phosphorus [C2/m] by r2SCAN+rVV10 → net magnetic moment 0.00 μB/atom
Co3Sb4O6F6 [R3] by r2SCAN+U → net magnetic moment 0.00 μB/atom
IrCo2MgC [P4/mmm] by r²SCAN → net magnetic moment 0.00 μB/atom
TiMnSr3O7 [I4mm] by r2SCAN+U → net magnetic moment 0.00 μB/atom
FePt3 [P4/mmm] by OFR2 (remark: not the ground state) → net magnetic moment 0.94 μB/atom; vs experiment: Fe0.25Pt0.75 (alloy, Fm-3m): saturation moment per atom 0.94 μB (4.2 K, magnetization)
Ba3In2Te2S4 [Imm2] by r²SCAN → net magnetic moment 0.00 μB/atom
Hf3Ca8GeO16 [P21/m] by HSEsol → net magnetic moment 0.00 μB/atom
Zr3MoN6 [P21] by r²SCAN → net magnetic moment 0.00 μB/atom
GaCrZrC [P3m1] by r²SCAN → net magnetic moment 0.45 μB/atom
InNi2Pd [P4/mmm] by LDA (VWN) → net magnetic moment 0.10 μB/atom
Ga3InO6 [P-1] by r2SCANh → net magnetic moment 0.00 μB/atom
NpBaO3 [Pnma] by r2SCAN+U → net magnetic moment 0.00 μB/atom
FeCa2N2(001) surface [C2/m], 11.2 Å slab by GGA-PBEsol (remark: not the ground state) → net magnetic moment 0.39 μB/atom
Sc2GeS4 [P21/m] by r2SCAN+rVV10 → net magnetic moment 0.00 μB/atom
InCu2F6 [C2/m] by r²SCAN → net magnetic moment 0.11 μB/atom
VS2F [Cmcm] by r2SCAN+rVV10 → net magnetic moment 0.00 μB/atom
Zn2Pu [Fd-3m] by DFT-LDA → net magnetic moment 1.75 μB/atom
RhSm(110) surface [Pm-3m], 4.8 Å slab by HSE → net magnetic moment 2.70 μB/atom
γ′-Co3Ti by DFT-LDA → net magnetic moment 0.00 μB/atom
AuEuP [P63/mmc] by r²SCAN → net magnetic moment 2.34 μB/atom
Zr4Ca3NaN8 [R-3m] by GGA-PBEsol → net magnetic moment 0.00 μB/atom
GaZnPt2 [I4/mmm] by r²SCAN → net magnetic moment 0.00 μB/atom
NiAu [P4/nmm] by OFR2 → net magnetic moment 0.27 μB/atom
Ga4GeSb2Se [I-42m] by r2SCAN+rVV10 → net magnetic moment 0.00 μB/atom